DFT-HSE06 gives triclinic C14H14CuN4O8 [P-1] a calculated band gap of 4.1 eV. DFT-HSE06 gives Sr2Mn(PO4)(P2O7) [P21/c] a calculated band gap of 3.0 eV. DFT-HSE06 gives monoclinic MgGaSiN3 [Cc] (+2% biaxial strain in the (001) plane) a calculated band gap of 4.6 eV. DFT-HSE06 predicts that cubic RbTaF3 (rubidium tantalum fluoride) [Pm-3m] (-1.5% biaxial strain in the (001) plane) has a calculated band gap of 0.0 eV. HISS gives rhombohedral SnPbAs2 (tin lead arsenide) [R3m] (on the lattice of SnSbAs2) a calculated band gap of 0.0 eV. DFT-HSE06 gives cubic PuNH [F-43m] a calculated band gap of 0.5 eV. DFT-HSE06 gives EuNpO4 [R-3m] a calculated band gap of 2.2 eV. r2SCAN+D3(BJ) predicts that trigonal WMoS3Se [P3m1] (at 1 GPa) has a calculated band gap of 0.7 eV. DFT-HSE06 predicts that SnPb4Se5 [R-3m] (+1.2% uniaxial strain along [1-100]) has a calculated band gap of 0.4 eV. DFT-HSE06 gives hexagonal Rb2O (rubidium oxide) [P63/mmc] a calculated band gap of 0.9 eV. DFT-r2SCAN predicts that tetragonal intermetallic Ba2SrSn2 [P4/mbm] has a calculated band gap of 0.0 eV. DFT-HSE06 gives monoclinic C6H6BNO4 [P21/c] a calculated band gap of 3.5 eV. HSE06@PBE gives M-YTaO4 [C2/c] a calculated band gap of 6.0 eV. Experiment gives it a band gap of 5.0 eV (transmittance). DFT-HSE06 predicts that orthorhombic Lu7YO12 (lutetium yttrium oxide) [I212121] has a calculated band gap of 5.4 eV. DFT-HSE06 gives trigonal KLiNpF6 (potassium lithium neptunium fluoride) [P-31c] a calculated band gap of 4.2 eV. DFT-r2SCAN gives trigonal Sc2InN3 (scandium indium nitride) [P-3m1] (no spin) a calculated band gap of 1.4 eV. DFT-HSE06 predicts that monoclinic MnCrSe4 (manganese chromium selenide) [P2/m] has a calculated band gap of 0.0 eV. DFT-PBEsol gives Pt2AgGa [Fmmm] a calculated band gap of 0.0 eV. DFT-HSE06 gives trigonal intermetallic Ta4Nb5 (10-10) [P-3m1] (16.1 Å film) a calculated band gap of 0.0 eV. DFT-HSE06 predicts that cubic La2ZnSi (lanthanum zinc silicide) [Fm-3m] (on the lattice of La2AgSi) has a calculated band gap of 0.0 eV. AK13 gives Al2TeSe4 [I4/m] (at 0.5 GPa) a calculated band gap of 2.1 eV. r2SCANh gives rhombohedral CaSn2Ru(SO4)6 [R3] a calculated band gap of 1.6 eV. DFT-HSE06 gives rhombohedral UHIBr [R3m] a calculated band gap of 2.2 eV. DFT-HSE06 predicts that tetragonal Li2LaPrO2Se2 [P4mm] (remark: 4f levels left out) has a calculated band gap of 3.6 eV.